{"compound": "C1 Cs1 N1", "space_group": "Pmmn", "method": "DFT-r2SCAN", "cell volume per atom [A^3/atom]": 31.5}
{"compound": "Zr3ZnC2", "space_group": "P63/mmc", "method": "DFT-r2SCAN", "real part ε_1 of the complex permittivity for 633 nm light": 0.94, "imaginary permittivity ε″ at 633 nm": 7.8}
{"compound": "Fe2 Sc1 Si2", "space_group": "Pbcm", "method": "DFT-r2SCAN", "average self-force constant of Sc [N/m]": 166, "average self-force constant of Fe [N/m]": 198, "average self-force constant of Si [N/m]": 194}
{"compound": "C₁₄H₁₂MnN₆O₆", "space_group": "P2₁/c", "method": "r2SCAN+rVV10", "first-neighbor distance r(O–H) [Å]": 0.98, "first-neighbor distance r(N–H) [Å]": 1.03, "first-neighbor distance r(C–H) [Å]": 1.08, "first-neighbor distance r(C–O) [Å]": 1.24, "first-neighbor distance r(C–N) [Å]": 1.31, "NN C–C separation [Å]": 1.38}
{"compound": "BaYCuCoO5", "space_group": "P4mm", "method": "GW (G0W0@HSE06)", "QP weight at the VBM": 0.77, "quasiparticle weight at the conduction band minimum": 0.74}
{"compound": "Fe1 Ni12 Si3", "space_group": "P4/mmm", "method": "DFT-r2SCAN", "K_0 [GPa]": 232}
{"compound": "Al1 O6 Sb1 V1", "space_group": "P4₂nm", "system": "(110) facet, outermost layer 3 O, subsurface Al₂V₂Sb₂O₆", "method": "r2SCAN+U", "E_surf [J/m2]": 1.08}
{"compound": "CuFeO2", "space_group": "P63/mmc", "system": "spins up-down-up-down", "method": "PBEsol+SOC", "magnetic moment per atom [μ_B/atom]": 0.00, "expt.": "CuFeO2 (delafossite, rhombohedral, R-3m): saturation moment per atom 1.25 μB (powder, in a saturating field, 8 K, pulsed-field magnetization)"}
{"compound": "N1 Sc3", "space_group": "R3̄c", "system": "-1% biaxial strain in the (10-10) plane", "method": "DFT-r2SCAN", "theoretical bandgap [eV]": 0.00}
{"compound": "Pd3 Y4 Zn1", "space_group": "Pmm2", "method": "DFT-r2SCAN", "ε_2^inter(0.5 eV)": 85, "ε_2^inter(0.75 eV)": 55, "ε_2^inter(1 eV)": 38, "ε_2^inter(1.25 eV)": 30, "ε_2^inter(1.5 eV)": 19, "ε_2^inter(2 eV)": 14}
{"compound": "Au2 Pd2 Pt1", "space_group": "R3̄m", "method": "DFT-r2SCAN", "K_0 [GPa]": 183}
{"compound": "AsPO5", "space_group": "P212121", "method": "DFT-r2SCAN", "remark": "signs depend on the cell's orientation", "linear EO (Pockels) coefficient r63 [pm/V]": -0.37, "linear EO (Pockels) coefficient r52 [pm/V]": 0.23, "linear EO (Pockels) coefficient r41 [pm/V]": 0.09}
{"compound": "Ca1 Zn5 Zr4", "space_group": "P4/mmm", "system": "(101) facet, 6.6 Å film", "method": "GAM", "density of states N(E) averaged over approximately E_F ± 0.2 eV [states/eV per atom]": 1.292}
{"compound": "C₆H₁₆Ag₂Cl₄N₂", "space_group": "P2₁/c", "method": "r2SCAN+rVV10", "hull distance [meV per atom]": 81, "energy of cohesion [eV atom⁻¹]": 3.87, "mass density [g cm⁻³]": 2.47}
{"compound": "Cd1 Cl6 In1 Li1", "space_group": "P3̄1c", "method": "DFT-r2SCAN", "Cd 4d orbital occupancy per atom": 10, "centre of gravity of the occupied Cd 4d states with respect to the top of the valence band [eV]": -6.66, "In 5s orbital occupancy per atom": 0.8, "centre of gravity of the occupied In 5s states with respect to the top of the valence band [eV]": -6.06, "In 5p orbital occupancy per atom": 1.4, "Cl 3p orbital occupancy per atom": 5.6}
{"compound": "η-Mn₃N₂", "method": "SevenNet-0 (machine-learned potential)", "remark": "not the ground state", "formation energy from the elements [eV atom⁻¹]": -0.24, "expt.": "formation enthalpy -204.2 kJ/mol (tetragonal)"}
{"compound": "K3Rh2", "space_group": "P4/nmm", "method": "DFT-r2SCAN", "mass density [g cm⁻³]": 2.50, "energy above the convex hull of competing phases [meV per atom]": 253, "energy of cohesion [eV atom⁻¹]": 2.43, "density of states at the Fermi level [per eV per atom]": 0.74}
{"compound": "ZnGeN₂(100) (Pna2₁)/AlInN₂(010) (Pmc2₁) [wurtzite (10-10)] interface", "method": "r2SCAN+rVV10", "interface separation energy [J/m2]": 3.60, "shortest interatomic distance across the interface [Å]": 1.91, "interface dipole [eV]": 0.682}
{"compound": "Cl8 Mn1 Rb6", "space_group": "Fm3̄m", "method": "r2SCAN+U+rVV10", "effective mass of electrons [m_0]": 0.51}
{"compound": "YMgPd4", "space_group": "F-43m", "method": "DFT-r2SCAN", "Y 4d orbital occupancy per atom": 2.1, "occupied Y 4d band centre relative to E_F [eV]": -2.43, "Pd 4d orbital occupancy per atom": 9.4, "occupied Pd 4d band centre relative to E_F [eV]": -2.95}
{"compound": "VOF", "space_group": "Pnma", "method": "r2SCAN+U", "cell volume per atom [A^3/atom]": 12.1}
{"compound": "KNaZnO2", "space_group": "C2/c", "method": "r2SCAN shifted to the HSE06 gap", "threshold energy for direct absorption of 1 per micrometer [eV]": 3.47, "theoretical E_onset − E_g [eV]": 0.02, "threshold energy for direct absorption of 10 per micrometer [eV]": 4.31, "absorption coefficient at 589 nm from direct transitions [per μm]": 0.00, "limiting efficiency of a 0.5-micrometre-thick solar cell based on the direct absorption spectrum [%]": 1.4}
{"compound": "K0.5Na0.5TaO3/LaScO3 on K0.5Na0.5TaO3(001)", "method": "a dielectric-dependent hybrid with spin–orbit coupling", "remark": "this method failed a lab check: barrier for electrons", "conduction band discontinuity ΔE_c (positive if higher in LaScO₃) [eV]": 2.481}
{"compound": "O6 Si2 Zr1", "space_group": "C2/c", "system": "native Zr interstitial", "method": "r2SCAN with HSE06 band edges", "FWHM at 300 K of the luminescence from hole capture by a centre of charge +2 [eV]": 0.66}
{"compound": "ceria (CeO₂)", "system": "interstitial Cr atom", "method": "DFT-HSE06", "(+5/+4) CTL above the VBM [eV]": 0.45, "(+5/+4) CTL below the CBM [eV]": 3.07, "(+4/+3) CTL above the VBM [eV]": 1.49, "(+4/+3) CTL below the CBM [eV]": 2.02, "(+3/+2) CTL above the VBM [eV]": 2.96, "(+3/+2) CTL below the CBM [eV]": 0.55}
{"compound": "ordered AgIn₀.₅Ga₀.₅Te₂", "space_group": "I4̄", "system": "temperature: 300, mass of: Ag, mass: 35.0", "method": "Boltzmann equation in r2SCAN, with Ag's mass set to 35", "wave-like tunneling fraction of the lattice thermal conductivity at 300 K from the Boltzmann transport equation in r2SCAN with the mass of one element altered [%]": 2.40, "Γ_4ph/Γ_total of heat-carrying phonons at 300 K (r2SCAN, BTE, mass of one element changed) [%]": 30.1, "phonon mean free path at 50% cumulative lattice thermal conductivity at 300 K (BTE, r2SCAN, one element's mass changed) [nm]": 70.6, "a-axis lattice thermal conductivity κ_lat at 300 K with mass substitution on one element (r2SCAN, phonon BTE) [W m⁻¹ K⁻¹]": 2.98, "κ_l,b (300 K, BTE, r2SCAN, mass substitution on one element) [W m⁻¹ K⁻¹]": 2.98, "phonon thermal conductivity in the c direction at 300 K from the BTE with r2SCAN force constants and one element assigned a different mass [W m⁻¹ K⁻¹]": 2.74}
{"compound": "K1 Sb1 Tl2", "space_group": "Cmcm", "method": "DFT-HSE06", "theoretical band gap in the presence of spin-orbit coupling [eV]": 0.00}
{"compound": "Ba₂PdCmO₆", "space_group": "Fm3̄m", "method": "DFT-HSE06", "theoretical E_g (one spin channel) [eV]": 3.67}
{"compound": "ordered ZrS₁.₂₅Se₀.₅Te₀.₂₅", "space_group": "P3m1", "system": "at 2 GPa", "method": "GFN1-xTB (tight binding)", "remark": "doubtful: it relaxed to a cell whose proportions differ from the given one's by over 8%", "cell volume per atom [A^3/atom]": 21.4}
{"compound": "V3O5F3", "space_group": "Cc", "method": "r2SCAN+U", "cell volume per atom [A^3/atom]": 11.3}
{"compound": "Mo1 S1 Se1", "space_group": "P3̄m1", "system": "p-type carriers", "method": "HSE06 with spin–orbit coupling", "Seebeck coefficient at 600 K and a carrier concentration of 1e+18 cm⁻³ [uV/K]": 566, "Seebeck coefficient at 600 K and a carrier concentration of 1e+19 cm⁻³ [uV/K]": 368, "Seebeck coefficient at 600 K and a carrier concentration of 1e+20 cm⁻³ [uV/K]": 178, "Seebeck coefficient at 600 K and a carrier concentration of 1e+21 cm⁻³ [uV/K]": 44}
{"compound": "Cr1 Ga2 O8 Te1", "space_group": "Cmmm", "system": "-2.4% biaxial strain in the (001) plane", "method": "DFT-r2SCAN", "cell volume per atom [A^3/atom]": 9.9}